Simulation summary

GGA-PBEsol run on ordered Ba₀.₅Sr₀.₅O₂ [Cmmm, orthorhombic], -1% biaxial strain parallel to (100) (remark: without LO-TO splitting) finished: top optical phonon = 939 cm⁻¹
GGA-PBEsol run on 2H-InAs, uniaxial strain ∥ [112̄0]: -1% (remark: without LO-TO splitting) finished: top optical phonon = 215 cm⁻¹ [measured: InAs (P63mc): highest zone-centre phonon 217.2 cm⁻¹ (nanostructure, 78 K, Raman scattering)]
rVV10 run on ZrTaSeTe₃ [P3m1, trigonal], +0.5% biaxial strain parallel to (0001) (remark: without LO-TO splitting) finished: top optical phonon = 236 cm⁻¹
r2SCAN+U run on Ca2CoReO6 [P21/c] (remark: without LO-TO splitting) finished: top optical phonon = 786 cm⁻¹
BLYP run on BaMgCd [P6̄m2, hexagonal], in the BaMgAg lattice (remark: without LO-TO splitting) finished: top optical phonon = 211 cm⁻¹
rVV10 run on In₃GaSe₂S₂ [R3m, rhombohedral], uniaxial strain ∥ [112̄0]: +3% (remark: without LO-TO splitting) finished: top optical phonon = 263 cm⁻¹
r²SCAN run on Ga4P2AsSb [P-42m] (remark: without LO-TO splitting) finished: top optical phonon = 337 cm⁻¹
r2SCAN+rVV10 run on NH3 [P213] (remark: without LO-TO splitting) finished: top optical phonon = 3504 cm⁻¹
HISS run on Ga₂SeSTe [Cc, monoclinic] (remark: without LO-TO splitting) finished: top optical phonon = 373 cm⁻¹
Stillinger-Weber (force field) run on Cd5ZnSSe5 [R3], +1% biaxial strain in the (0001) plane, other dimensions held (remark: without LO-TO splitting) finished: top optical phonon = 349 cm⁻¹
r2SCAN+U run on MgFeP₂O₇ [P1̄, triclinic] (remark: without LO-TO splitting) finished: top optical phonon = 1197 cm⁻¹
r²SCAN run on Ag₃AuF₆ [P2₁/c, monoclinic] (remark: has imaginary modes; without LO-TO splitting) finished: top optical phonon = 550 cm⁻¹
r²SCAN run on BaGd₂ZnO₅ [Pnma, orthorhombic] (remark: without LO-TO splitting) finished: top optical phonon = 589 cm⁻¹
r2SCAN+U run on CaMn(SO₄)₂ [C2/m, monoclinic] (remark: has imaginary modes; without LO-TO splitting) finished: top optical phonon = 1242 cm⁻¹
r²SCAN run on CaSb₂SnO₆ [R3, rhombohedral] (remark: doubtful; without LO-TO splitting) finished: top optical phonon = 718 cm⁻¹
EAM (force field) run on Fe7Pd [I4/mmm] (remark: without LO-TO splitting) finished: top optical phonon = 303 cm⁻¹